Calculated properties

Task: estimate the revTPSS result for a two-dimensional (2D) nanosheet of monoclinic CrAlSe₃ (space group P2₁/m) (1-layer slab).
Answer: E_vac − E_CBM 4.7 eV

Task: estimate the HSE06 hybrid DFT result for a sheet of Zr2SSe3 (remark: doubtful).
Answer: E_vac − E_CBM 5.0 eV

Q: What does r²SCAN+U give for the (111̄) surface of monoclinic HfVF₆ (space group C2/m) (half a layer of F termination above F, HfVF₂, F, 2 F and F, from the bulk band edges)?
A: The E_vac − E_CBM is 2.2 eV.

Task: estimate the HISS result for neutral antisite W on the Te sublattice (W_Te) in a sheet of WSTe (48 atoms/cell) (remark: doubtful).
Answer: E_vac − E_CBM 4.8 eV

Q: What does r2SCAN meta-GGA give for the (111) surface of cubic Cs₂B₁₂H₁₂ (space group Fm3̄) (3 H termination above Cs, from the bulk band edges)?
A: The E_vac − E_CBM is 0.9 eV.

Q: What does HSE06 hybrid DFT give for the (001) surface of monoclinic BaV₃O₈ (space group P2₁/m) (O termination above Ba, from the bulk band edges)?
A: The E_vac − E_CBM is 2.7 eV.

Q: What does HSE06 hybrid DFT give for the (10-10) surface of α-UO3 (space group P-3m1) (13.0 Å film)?
A: The E_vac − E_CBM is 5.3 eV.

Q: What does HSE06 hybrid DFT give for the (010) surface of BaCu(PO4)F (space group P212121) (ending in half a plane of O over half a plane of O, Cu, O, P, F, BaO, BaO, F, P, O, Cu, 2 O, 2 O and Cu, from the bulk band edges)?
A: The E_vac − E_CBM is 4.0 eV.

Q: What does r2SCAN meta-GGA give for the (101̄1) surface of trigonal CaAl₂Ge₂O₈ (space group P3̄) (O termination above Al, from the bulk band edges)?
A: The E_vac − E_CBM is 3.6 eV.

Task: estimate the HSE06 hybrid DFT result for the (100) surface of cubic TiFeRhAl (space group F4̄3m) (TiAl termination above FeRh, from the bulk band edges).
Answer: E_vac − E_CBM 3.2 eV

Q: What does r2SCAN meta-GGA give for the (100) surface of monoclinic YAgSn₂S₄ (space group P2/m) (half a layer of AgSn termination above 2 S, from the bulk band edges)?
A: The E_vac − E_CBM is 3.1 eV.

Task: estimate the r2SCAN meta-GGA result for the (110) surface of monoclinic ordered CuGaTe₀.₅Se₁.₅ (space group C2) (Cu termination above Se, from the bulk band edges).
Answer: E_vac − E_CBM 4.5 eV

Task: estimate the DFT-LDA result for a sheet of Hf2ZrSn2S10 (space group Cm) (1 layer).
Answer: E_vac − E_CBM 6.1 eV

Task: estimate the DFT-LDA result for a two-dimensional (2D) nanosheet of monoclinic ZrS₃ (space group P2₁/m) (1-layer slab).
Answer: E_vac − E_CBM 5.0 eV

Task: estimate the HSE06 hybrid DFT result for the (011) surface of orthorhombic BaBi₂O₆ (space group Fddd) (O termination above O and Bi, from the bulk band edges).
Answer: E_vac − E_CBM 5.6 eV

Task: estimate the HSE06 hybrid DFT result for the (011̄1) surface of trigonal Bi₂Mg₄O₉ (space group P3̄c1) (O termination above Mg and O, from the bulk band edges).
Answer: E_vac − E_CBM 4.3 eV

Q: What does HSE06 hybrid DFT give for the (113) surface of Cu2ZnSiSe2S2 (space group Fmm2) (ending in Se over Si, from the bulk band edges)?
A: The E_vac − E_CBM is 3.6 eV.

Task: estimate the r2SCAN meta-GGA result for the (0001) surface of trigonal LiPdGaF₆ (space group P3̄1c) (half a layer of Pd termination above 3 F, from the bulk band edges).
Answer: E_vac − E_CBM 6.0 eV

Q: What does HSEsol give for the (100) surface of orthorhombic BaCoO₃ (space group Cmcm) (slab thickness = 5.7 Å) (remark: doubtful: this k-mesh is coarse for a metal)?
A: The E_vac − E_CBM is 2.7 eV.

Q: What does r2SCAN meta-GGA give for the (100) surface of tetragonal BaAgSF (space group P4/nmm) (slab thickness = 4.2 Å)?
A: The E_vac − E_CBM is 2.6 eV.

Q: What does HISS give for the (010) surface of AgBi2Se3Cl (space group P21/m) (4.1 Å film)?
A: The E_vac − E_CBM is 3.8 eV.

Q: What does r2SCAN meta-GGA give for the (011) surface of orthorhombic Gd₃NbO₇ (space group Cmcm) (O termination above 2 O, from the bulk band edges)?
A: The E_vac − E_CBM is 3.0 eV.

In the lab, GeS (Pnma) shows a surface electron affinity of 4.11 eV (photoemission ionisation energy minus band gap).
Task: estimate the DFT-LDA result for a two-dimensional (2D) nanosheet of trigonal GeS (space group P3m1) (thickness of 3 layers) (remark: doubtful).
Answer: E_vac − E_CBM 5.7 eV

Task: estimate the r2SCAN meta-GGA result for the (110) surface of monoclinic Sr₃WO₆ (space group C2/m) (half a layer of Sr termination above O, from the bulk band edges).
Answer: E_vac − E_CBM 0.3 eV

Q: What does HSE06 hybrid DFT give for the (010) surface of Ga5P3As2 (space group Imm2) (9.8 Å film)?
A: The E_vac − E_CBM is 4.0 eV.

Task: estimate the HSE06 hybrid DFT result for the (100) surface of monoclinic AlV₃O₉ (space group C2/c) (half a layer of Al termination above O, from the bulk band edges).
Answer: E_vac − E_CBM 5.4 eV

Q: What does DFT (PBEsol) give for a (110)-oriented film of Rb₂TeO₂F₄ (t_film ≈ 10 Å, surface ∥ parent {10-10}_hex)?
A: The E_vac − E_CBM is 2.7 eV.

Experiment gives ZnO (hexagonal, P63mc) a surface electron affinity of 4.57 eV.
Q: What does HSE06 hybrid DFT give for the (110) surface of tetragonal ZnO (space group I4/m) (slab thickness = 11.6 Å)?
A: The E_vac − E_CBM is 3.7 eV.

Q: What does r2SCAN meta-GGA give for the (103) surface of Ag2BeSnS4 (space group I-42m) (ending in S over Sn, from the bulk band edges)?
A: The E_vac − E_CBM is 4.9 eV.

Task: estimate the r2SCAN meta-GGA result for the (010) surface of monoclinic SrTaF₇ (space group P2₁/m) (slab thickness = 10.8 Å).
Answer: E_vac − E_CBM 3.7 eV

Q: What does HSE06+D3 give for a two-dimensional (2D) nanosheet of rhombohedral PtS₂ (space group R3̄m) (thickness of 2 layers)?
A: The E_vac − E_CBM is 4.4 eV.

Q: What does HSE06 hybrid DFT give for the (110) surface of tetragonal ordered HgGe₀.₅Si₀.₅P₂ (space group I4̄) (P termination above HgGe, from the bulk band edges)?
A: The E_vac − E_CBM is 4.0 eV.